Calculations on gamma-GaSe with DFT (r2SCAN) yield a magnetic moment of 0.0 μ_B/atom.

In experiments on LiBO2 (phase not stated), the density is 2.18 g/cm³ (298 K, monoclinic). Calculations on tetragonal LiBO2 with DFT (r2SCAN) yield a density ρ of 2.90 g/cm3, an energy relative to the most stable decomposition products of -25 meV per atom and an E_coh of 5.92 eV per atom.

With DFT (r2SCAN), we obtain for Mg2HgF6 in Pbcn a density ρ of 5.51 g/cm3, an energy relative to the most stable decomposition products of 25 meV per atom and an E_coh of 4.09 eV per atom.

Calculations on CuAs2Cl in R3m with hybrid DFT (HSE06) yield a calculated electronic band gap of 1.2 eV.

Calculations on Mo2Y3Si3 in P63/mcm with DFT (r2SCAN) yield a density ρ of 5.87 g/cm3, an energy relative to the most stable decomposition products of 151 meV per atom, an E_coh of 5.23 eV per atom and an electronic DOS g(EF) of 0.50 per eV per atom.

With optB86b-vdW, we obtain for ZnNaSb in P4/nmm (at 1 GPa) a mean density of states in a window of roughly ±0.2 eV centred on EF of 0.107 states/eV per atom.

With G0W0 from r²SCAN, before the exciton, we obtain for cubic BiAgCs2Cl6 a calculated G0W0 band gap without excitonic effects of 3.39 eV.

Calculations on Ga2Cu2Se3S in C2 with hybrid DFT (HSE06) yield a magnetic moment of 0.0 μ_B/atom.

With MACE-MPA-0+D3(BJ) (machine-learned potential), we obtain for a two-dimensional crystal of BiSbSe3 in R3m (3 layers) a cleaving energy of 0.4 J/m2.

As measured, NaN3 (R-3m) has an electronic permittivity of 2.2, a refractive index of 1.52 (along c) and a size of the birefringence of 0.36 (at 589 nm). With DFT-PBEsol, we obtain for NaN3 in R-3m (started as R-3m) a lowest ω_opt(Γ) (< 0 if imaginary) of 123.9 cm^-1, a mean electronic dielectric constant ε∞ of 2.350, an isotropically averaged refractive index n(λ → ∞) of 1.533 and a refractive index difference ne − no of 0.430.

With DFT (r2SCAN), we obtain for Tc2YNaO6 in R3 a density ρ of 5.36 g/cm3, an energy relative to the most stable decomposition products of 77 meV per atom and an E_coh of 5.71 eV per atom.

Calculations on Al2BaTe4 in P4/nbm with r²SCAN+rVV10 yield a calculated electronic band gap of 1.9 eV.

Experimentally, GaAs (F-43m) has a shear modulus of 46.6 GPa, a Young's modulus of 116 GPa, a C11 of 119 GPa (300 K), a C12 of 53.8 GPa (zincblende, 300 K, recommended value) and a C44 of 59.4 GPa (zincblende, single crystal, pure). With DFT-PBEsol, we obtain for zinc-blende GaAs in F-43m an isotropic shear modulus μ (Hill approximation) of 43.25 GPa, a Young's modulus E in the Hill approximation of 107.5 GPa, a c11 of 109.7 GPa, a c12 of 49.52 GPa and a c44 of 55.16 GPa.

In experiments on Al0.5In0.5P (alloy, F-43m), the smallest direct gap is 2.69 eV (film, 5 K). With PBE+SOC, we obtain for AlInP2 in P3m1 (+1.6% biaxial strain in the (0001) plane) a calculated smallest direct gap of 1.472 eV.

Calculations on Mn2Cu4InSn in R-3m with DFT (r2SCAN) yield a density ρ of 8.40 g/cm3, an E_coh of 3.49 eV per atom and an electronic DOS g(EF) of 0.25 per eV per atom.

Calculations on Ta2SrCl12 in P4/nbm with hybrid DFT (HSE06) yield a calculated electronic band gap of 3.5 eV.

With DFT (r2SCAN), we obtain for TaBiO4 in C2/c a ΔEf of -2.4 eV per atom.

Calculations on MoHf2Li10N8 in C2/m with DD-r²SCANH with spin-orbit coupling yield a calculated electronic band gap of 3.6 eV.

Calculations on a (100) thin film of Cu3Si (about 7 Å thick, with Zn for the outermost Cu) with DFT-PBE yield a mean density of states in a window of roughly ±0.2 eV centred on EF of 0.255 states/eV per atom.

As measured, Pb3La (Pm-3m) has a volume of 29.52 Å³/atom (diffraction). With DFT-PBE, we obtain for Pb3La in Pm-3m a V/N of 31 Å^3/atom.

Calculations on WDyN2 in C2/m with DFT (r2SCAN) yield a density ρ of 12.99 g/cm3 and an electronic DOS g(EF) of 0.053 per eV per atom.

Calculations on BaHgO2 in P6322 with hybrid DFT (HSE06) yield a calculated minimum direct band gap of 3.89 eV and a calculated SOC-corrected band gap of 3.72 eV.

With r²SCAN, with polar phonons by Feynman's polaron, we obtain for BiLiO2 in P2/c a Fröhlich polaron mass for holes of 2.239 mₑ.

With DFT-PBE, we obtain for Ir a mean density of states in a window of roughly ±0.4 eV centred on EF of 0.997 states/eV per atom.

With DFT (r2SCAN), we obtain for CdAu2Y in Fm-3m a shear modulus G of 21 GPa and a Young's modulus E of 58 GPa.

With DFT-PBE, we obtain for TiN (-1.2% uniaxial strain along [110]) a lowest ω_opt(Γ) (< 0 if imaginary) of 501.4 cm^-1.

Calculations on Rb2PdC4 in P-3m1 with r²SCAN+rVV10 yield a bulk modulus B of 34 GPa.

Calculations on AlB2-type ScB2 with PET-OMAD-S (machine-learned potential) (remark: without LO-TO splitting) yield an ω_max(Γ) of 766 cm^-1.

With r²SCAN+rVV10, we obtain for a two-dimensional crystal of TaLuS2Se2 in Pm (2 layers) a cleaving energy of 0.3 J/m2.

Calculations on Hf2Lu2O7 in C2/m with DFT (r2SCAN) yield a calculated minimum direct band gap of 3.98 eV.

In the lab, unstrained GeTe (distorted rock salt, R3m) shows a band gap of 0.6 eV. Calculations on rhombohedral GeTe (+3% biaxial strain in the (11-20) plane) with DFT-PBEsol (remark: doubtful: the gap is so narrow that the bands may be crossed or inverted) yield a calculated electronic band gap of 0.1 eV.

Calculations on CuLi2Sb in F-43m (+1% uniaxial strain along [111]) with DFT-PBEsol yield a lowest ω_opt(Γ) (< 0 if imaginary) of 121.7 cm^-1, a lattice thermal conductivity at 300 K, averaged over x, y and z of 3.989 W m-1 K-1, a κL (⊥ c, 300 K) of 4.006 W m-1 K-1, a lattice contribution to the c-axis thermal conductivity at 300 K of 3.954 W m-1 K-1 and a directionally averaged lattice thermal conductivity at 300 K without isotope scattering of 4.018 W m-1 K-1.